Calculated properties

Q: What does DFT-r2SCAN give for tetragonal Pd3Pb3Bi4 (P4/m)?
A: The magnetization M is 0.00 Bohr magnetons per atom.

Task: estimate the DFT-r2SCAN result for orthorhombic CaPd2Sb (Pnma).
Answer: magnetization M 0.00 Bohr magnetons per atom

Q: What does rVV10 give for orthorhombic Os2Fe4GaSn (Amm2) (-1.2% biaxial strain in the (010) plane)?
A: The magnetization M is 1.12 Bohr magnetons per atom.

Q: What does DFT (LDA) give for cubic K2RuI6 (Fm-3m) (remark: doubtful: the smearing may have much effect on the result)?
A: The magnetization M is 0.22 Bohr magnetons per atom.

Task: estimate the DFT-r2SCAN result for 6H-barium ruthenate.
Answer: magnetization M 0.40 Bohr magnetons per atom
Experimentally, BaRuO3 (3C cubic perovskite, Pm-3m) has a saturation moment per atom of 0.16 μB.

Task: estimate the DFT-r2SCAN result for orthorhombic Hf2TiO6 (Pbcn).
Answer: magnetization M 0.00 Bohr magnetons per atom

Q: What does DFT-r2SCAN give for orthorhombic V12Sn3Sb (Pmmm)?
A: The magnetization M is 0.00 Bohr magnetons per atom.

Task: estimate the DFT-r2SCAN result for monoclinic CoNiF5 (C2/c).
Answer: magnetization M 0.29 Bohr magnetons per atom

Q: What does DFT-r2SCAN give for Sc4CoPt (C2/c)?
A: The magnetization M is 0.00 Bohr magnetons per atom.

Q: What does BEEF-vdW give for orthorhombic Cu2MnZrTe4 (Fmm2)?
A: The magnetization M is 0.00 Bohr magnetons per atom.

Q: What does DFT-r2SCAN give for triclinic AuAl7W12O48 (P1)?
A: The magnetization M is 0.00 Bohr magnetons per atom.

Q: What does HSEsol give for rhombohedral La2NiVO6 (R-3) (remark: not the ground state)?
A: The magnetization M is 0.30 Bohr magnetons per atom.

Task: estimate the r2SCAN+rVV10 result for KLi2NpBr6 (R3).
Answer: magnetization M 0.40 Bohr magnetons per atom

Task: estimate the DFT-PBEsol result for tetragonal La2Er2In2O (I4/mmm).
Answer: magnetization M 0.74 Bohr magnetons per atom

Task: estimate the DFT-r2SCAN result for monoclinic Co5Ga (C2/m).
Answer: magnetization M 1.44 Bohr magnetons per atom

Task: estimate the DFT-r2SCAN result for tetragonal Rh3Ga (I4/mmm).
Answer: magnetization M 0.00 Bohr magnetons per atom

Task: estimate the PBE+D3 result for rhombohedral PdCrO2 (R-3m) (remark: in its own antiferromagnetic order).
Answer: magnetization M 0.00 Bohr magnetons per atom

Q: What does r2SCAN+U give for Cu6FeO8 (Fm-3m)?
A: The magnetization M is 0.27 Bohr magnetons per atom.

Q: What does DFT-r2SCAN give for L21 MnFe2Si?
A: The magnetization M is 0.75 Bohr magnetons per atom.
Experimentally, MnFe2Si (Fm-3m) has a saturation moment per atom of 0.6 μB (L2_1, 5 K, bulk, prepared at 900 C).

Task: estimate the DFT-r2SCAN result for Sc6Co5Ga (Immm).
Answer: magnetization M 0.24 Bohr magnetons per atom

Task: estimate the DFT-r2SCAN result for tetragonal CaNbPd6 (P4/mmm).
Answer: magnetization M 0.00 Bohr magnetons per atom

Task: estimate the r2SCAN+U result for triclinic CrVO3 (P1) (remark: the magnetic order is undecided).
Answer: magnetization M 0.20 Bohr magnetons per atom

Task: estimate the DFT-PBEsol result for orthorhombic MnFe2Si3 (Cmmm) (on the lattice of MnFe2Ge3).
Answer: magnetization M 0.75 Bohr magnetons per atom

Q: What does rMS-RPBEl give for hexagonal Zr3VSb2As2 (P-6m2)?
A: The magnetization M is 0.21 Bohr magnetons per atom.